Computed values

Within r2SCAN meta-GGA, the (100) surface of Ba2In [Pnma] (ending in Ba over Ba and In) is found to have a work function φ of 2.19 eV. Within r2SCAN+U, at the ground state's structure, double perovskite Ba2LuO6Sb is found to have a predicted Ce³⁺ 5d level position below the host CBM of -0.63 eV. Sn3SeTe2 [Immm] was studied in PET-OMAD-S (machine-learned potential), where its volume equals 29.4 Å³ per atom. Within r2SCAN+rVV10, Ni2SnTe3 [P-3m1] is found to have a modulus of elasticity in shear of 24.6 GPa, a modulus of elasticity in tension of 64.0 GPa, a ν of 0.30, a ρ_calc of 7.67 g/cm^3, a bulk modulus B of 51.1 GPa and a universal anisotropy index A^U of 1.4. Within GGA-PBEsol, Hg2S4SeZn3 [I-4m2] is found to have a Debye temperature from elastic constants of 239.0 K. Within r2SCAN with HSE06 band edges, Na_Mg in periclase (magnesium oxide) (remark: further charges may be stable) is found to have an E(0/-) - E_VBM of 1.17 eV and an E_CBM - E(0/-) of 5.37 eV. CoTa2V3 [R-3m] was studied in r2SCAN meta-GGA, where its tantalum electric field gradient (Vzz) equals -6.37 ×10²¹ V/m², its (Vxx − Vyy)/Vzz at the Ta site equals 0.00, its Ta quadrupolar coupling constant CQ (absolute value) equals 488 MHz, its max. NQR freq. (Ta) equals 105 MHz, its vanadium electric field gradient (Vzz) equals -1.61 ×10²¹ V/m² and its (Vxx − Vyy)/Vzz at the V site equals 0.61. Within r2SCAN meta-GGA, BaCo2Ga2 [Fddd] is found to have a modulus of elasticity in shear of 20.2 GPa, a modulus of elasticity in tension of 54.2 GPa, a ν of 0.34, a ρ_calc of 6.51 g/cm^3, a bulk modulus B of 51.7 GPa and a universal anisotropy index A^U of 1.3. D019 TiCo3 [P63/mmc] was studied in r2SCAN meta-GGA, where its Co–Co nearest-neighbor distance equals 2.44 Å and its NN Ti–Co separation equals 2.52 Å. Within r2SCAN meta-GGA, Ru2Ta3 [P4/mmm] is found to have an ε″ (interband, 0.5 eV) of 83, an ε″ (interband, 0.75 eV) of 60, an ε″ (interband, 1 eV) of 41, an ε″ (interband, 1.25 eV) of 34, an ε″ (interband, 1.5 eV) of 32 and an ε″ (interband, 2 eV) of 19. Ge2STeSe2 [Cm] was studied in DFT-LDA (remark: without LO-TO splitting), where its ω_max(Γ) equals 385 cm^-1. an Al3Lu2Re(20-21) slab [P63/mmc] was studied in r2SCAN meta-GGA, where its surface energy σ equals 1.79 J m⁻². CeO2SY [P3m1] was studied in r2SCAN meta-GGA, where its ⟨q_Bader⟩(Ce) equals 2.02 e, its ⟨q_Bader⟩(Y) equals 2.17 e, its ⟨q_Bader⟩(O) equals -1.40 e and its ⟨q_Bader⟩(S) equals -1.39 e. Within r2SCAN meta-GGA, AlHf2Ni3 [P63/mmc] is found to have a bandgap calculated with spin–orbit coupling (SOC) of 0.00 eV. Within r2SCAN meta-GGA, Be4TcTi [F-43m] is found to have a net magnetic moment μ of 0.02 μ_B/atom. Within r2SCAN meta-GGA, EuYTl2 [P4/mmm] is found to have an unscreened plasma frequency of 4.21 eV, an RMS Fermi velocity of 5.63 ×10⁵ m/s, a ρ0 × λ of 17.0 ×10⁻¹⁶ Ω m², a ħω_p,min of 3.72 eV, a maximum Drude plasma frequency of 4.44 eV and a resistivity scaling figure of merit ρλ for the best axis of 15.4 ×10⁻¹⁶ Ω m². Within r2SCAN meta-GGA, HfScSn4 [Amm2] is found to have an unscreened plasma frequency of 3.93 eV, an RMS Fermi velocity of 6.48 ×10⁵ m/s, a ρ0 × λ of 22.5 ×10⁻¹⁶ Ω m², a ħω_p,min of 2.93 eV, a maximum Drude plasma frequency of 4.87 eV and a resistivity scaling figure of merit ρλ for the best axis of 15.7 ×10⁻¹⁶ Ω m². AuMoPt2 [P4/mmm] was studied in r2SCAN meta-GGA, where its incompressibility equals 227 GPa. Hf2Ir [Fd-3m] was studied in r2SCAN meta-GGA, where its unscreened Drude plasma energy equals 1.91 eV, its first (lowest) plasmon energy equals 15.68 eV, its solar absorptance of an opaque sample equals 45 %, its daylight transmittance of a 10 nm film equals 24 % and its mean imaginary part of the interband dielectric function from 800 to 2500 nm equals 35. Within r2SCAN meta-GGA, a H5Ni2Zr2(001) slab [Amm2] (no spin) is found to have a surface energy σ of 1.22 J m⁻². Within r2SCAN + spin-orbit coupling, holes in Cd3ZnO4 [P-43m] (remark: The undoped crystal's own electrons and holes change the coefficient by 10 μV/K or more up to 10¹⁹ per cm³ at 300 K, up to 10²⁰ at 600 K and up to 10²⁰ at 900 K, and the second set's often at heavier doping and lower temperature too. Those values, of which some even have their sign reversed, hang on the gap, and on giving electrons and holes the same relaxation time. r2SCAN usually makes a gap too narrow. HSE06 gives these bands a gap of 1.21 eV) is found to have a Seebeck coefficient S at T = 900 K and doping concentration 1e+18 cm⁻³ of -95 μV/K, a Seebeck coefficient S at T = 900 K and doping concentration 1e+19 cm⁻³ of -71 μV/K, a Seebeck coefficient S at T = 900 K and doping concentration 1e+20 cm⁻³ of 232 μV/K and a Seebeck coefficient S at T = 900 K and doping concentration 1e+21 cm⁻³ of 235 μV/K. Within DFT-LDA, indium bismuthide (InBi) [P4/nmm] (+0.8% biaxial strain in the (110) plane) is found to have a volume of 29.4 Å³ per atom. Experiment gives unstrained InBi (P4/nmm) a volume of 29.88 Å³/atom (diffraction). Ca4S5Se [Cm] was studied in HSE06 hybrid DFT, where its calculated smallest direct gap equals 2.487 eV. A self-trapped electron in KAsF6 [R-3m] was studied in r2SCAN meta-GGA, where its trapping energy E_trap equals 1.80 eV, its energy level below the conduction band minimum equals 4.14 eV, its structural distortion energy ΔE_dist equals 2.34 eV and its migration barrier equals 0.88 eV.